α-LiGaO2; PW91; atomic volume 9.2 Å^3/atom [measured: LiGaO2 (Pna21): volume 10.75 Å³/atom (diffraction)]
rhombohedral Al4C3 [R-3m], +0.5% biaxial strain parallel to (0001); MACE-MPA-0 (machine-learned potential); atomic volume 11.7 Å^3/atom [measured: unstrained Al4C3 (R-3m): volume 11.42 Å³/atom (diffraction)]
Se [R-3]; PBE; atomic volume 28.0 Å^3/atom [measured: Se (P21/c): volume 28.47 Å³/atom (173 K, diffraction)]
ordered Ga0.5Al0.5P [P3m1], +2% biaxial strain parallel to (0001); GFN1-xTB (tight binding); atomic volume 22.6 Å^3/atom
SnSi3 [P-4m2], +1.5% biaxial strain in the (001) plane; r2SCAN; atomic volume 23.8 Å^3/atom
zinc-blende CdTe [F-43m], +3% [001] uniaxial strain; PBE; atomic volume 36.6 Å^3/atom [measured: unstrained CdTe (F-43m): volume 34.01 Å³/atom (diffraction)]
alpha-Mg3Sb2, +1.5% biaxial strain parallel to (0001); SevenNet-l3i5+D3(BJ) (machine-learned potential); atomic volume 26.0 Å^3/atom [measured: unstrained Mg3Sb2 (P-3m1): volume 26.18 Å³/atom (diffraction)]
PbSb2Te4 [R-3m]; optB86b-vdW; atomic volume 32.8 Å^3/atom